Simulation summary

r²SCAN+rVV10 predicts that the 2D heterostructure GaS/MoS2 has an interlayer binding energy of 15.0 meV/Å^2, an interlayer distance of 3.42 Å and an interface dipole of -0.0615 eV.
r²SCAN+rVV10 predicts that TbScSb (P4/nmm) has a Tb 5d contribution to N(EF) in states per eV per Tb atom of 0.79, a Sc 3d contribution to N(EF) in states per eV per Sc atom of 0.90, a Sb 5s contribution to N(EF) in states per eV per Sb atom of 0.007 and a Sb 5p contribution to N(EF) in states per eV per Sb atom of 0.091.
DFT (r2SCAN) predicts that CaFe6As4 (P-6m2) has a Fe 3d PDOS per atom integrated over occupied states of 6.7, a mean energy of the filled iron 3d states measured from the Fermi level of -2.94 eV, an As 4s PDOS per atom integrated over occupied states of 1.7, a mean energy of the filled arsenic 4s states measured from the Fermi level of -12.12 eV, an As 4p PDOS per atom integrated over occupied states of 4.1 and a mean energy of the filled arsenic 4p states measured from the Fermi level of -4.31 eV.
hybrid DFT (HSE06) predicts that Bi1 Ga1 O4 (Cmmm) has a theoretical electronic band gap of 1.09 eV.
DFT (r2SCAN) predicts that LaNbO4 (lanthanum niobate) (I4_1/a) (300 K) has an intragrain lattice thermal conductivity along a for a grain size of 100 nm of 2.8 W/m·K, a phonon thermal conductivity in the b direction inside one 100 nm grain of 2.8 W/m·K and a κL along c in a single 100 nm grain of 2.3 W/m·K.
PET-MAD-S 1.6+D3(BJ) (machine-learned potential) gives As1 Ba1 K1 (F-43m) (lattice parameters set to KBaSb values) a longitudinal acoustic velocity (polycrystalline average) of 2.853 km/s, a polycrystalline shear wave velocity of 1.707 km/s and a Debye temperature from elastic constants of 157.5 K.
DFT (r2SCAN) predicts that zinc blende ZnO has a volume of 11.8 Å³/atom. As measured, ZnO (P63mc) has a volume of 11.80 Å³/atom (diffraction).
r²SCAN+rVV10 gives Ba5 S17 Sb8 (C2/c) an energy spacing of the two uppermost valence bands of 0.00 eV.
DFT (r2SCAN) predicts that La4 Mg1 (R-3m) has a width of the hyperbolic region of 0.00 eV and an average imaginary part of the interband relative permittivity (800–2500 nm) of 52.
hybrid DFT (HSE06) gives Cs1 O6 Sb1 Te1 (P312) a theoretical electronic band gap of 4.50 eV.
r²SCAN+U gives O13 P3 Ti3 (P2_1/m) a ρ_calc of 2.97 g/cm^3 and a decomposition energy ΔEd (compound minus competing phases) of 33 meV atom⁻¹.
DFT (r2SCAN) predicts that Y3Ag2Sn (Cmmm) has a volume-normalised absorption cross-section of a small spherical particle in water over 400–700 nm of 19 μm²/μm³ and a volume-normalised absorption cross-section of a small spherical particle in water over 700–1350 nm of 7.9 μm²/μm³.